Calculated properties

Task: estimate the r²SCAN result for Ba₃In₂Ge₄ in C2/m.
Answer: mean Bader charge (Ba) 1.21 e, mean Bader charge (In) -0.26 e and mean Bader charge (Ge) -0.78 e

Task: estimate the r2SCAN+rVV10 result for Ba₆As₃O in Cmc2₁.
Answer: shear modulus 9.7 GPa, Young's modulus 26.2 GPa, Poisson ratio 0.34, density 4.64 g/cm³, hydrostatic bulk modulus 27.9 GPa and universal anisotropy index 1.0

Task: estimate the r2SCAN+rVV10 result for monolayer HfSe2 on Bi(0001).
Answer: unrelaxed work of separation 0.294 J/m², spacing 3.22 Å, work function of the contact 4.148 eV and change of vacuum level on adding the sheet 0.764 eV

Q: What does r²SCAN give for Ba₈Au₃ in R-3 (remark: metallic, and in good metals electrons carry most of the heat)?
A: The bulk over shear modulus is 2.41, the longitudinal sound speed is 1.97 km/s, the transverse sound speed is 1.02 km/s, the mean sound speed is 1.14 km/s, the Debye temperature is 93 K and the minimum lattice thermal conductivity is 0.17 W/(m K).

Q: What does r²SCAN give for monoclinic KClO₃ in P2₁/m?
A: The volume is 17 Å³/atom.
As measured, it has a volume of 17.05 Å³/atom (diffraction).

Q: What does PBEsol give for SnSeTe in C2/m (-1% (100) biaxial strain)?
A: The volume is 27 Å³/atom.

Task: estimate the r²SCAN result for CuCNH₂S₂ in P2₁2₁2₁.
Answer: electronic permittivity 5.32, ionic permittivity 1.36, refractive index 2.31, birefringence 0.503, reflectance below the gap 0.156 and electronic polarisability 13.2 Å³ per formula unit

Q: What does r²SCAN give for YIrAl in Pnma?
A: The plasma frequency is 3.44 eV, the rms Fermi velocity is 3.90 ×10⁵ m/s, the resistivity times mean free path is 17.3 ×10⁻¹⁶ Ω m², the lowest plasma frequency is 2.02 eV, the highest plasma frequency is 4.40 eV and the resistivity times mean free path along best axis is 10.9 ×10⁻¹⁶ Ω m².

Task: estimate the r²SCAN result for tongbaite (Cr₃C₂) (300 K).
Answer: median speed (heat carriers along the worst direction) 3.8 km/s and median lifetime (heat carriers along the worst direction) 9.7 ps

Q: What does r2SCAN+U+rVV10 give for Tl₂VBr₅ in Cmcm?
A: The electrons per atom (filled shells, Tl 6s) is 2.0, the band centre from the valence band top (filled shells, Tl 6s) is -3.55 eV, the electrons per atom (filled shells, Tl 6p) is 0.8, the electrons per atom (filled shells, V 3d) is 3.5, the band centre from the valence band top (filled shells, V 3d) is -1.73 eV and the electrons per atom (filled shells, Br 4p) is 5.4.

Q: What does r²SCAN give for BaNi₂P₂ in Fddd?
A: The theoretical band gap is 0.0 eV.
In the lab, BaNi2P2 (I4/mmm) shows a band gap of 0 eV (a metal, no gap).

Task: estimate the r2SCAN+rVV10 result for Bi₂MgTe₄ in R-3m.
Answer: gap slope with pressure -123 meV/GPa, theoretical gap slope with log volume 3.73 eV, theoretical least direct gap slope with log volume 3.73 eV and hydrostatic bulk modulus 30.4 GPa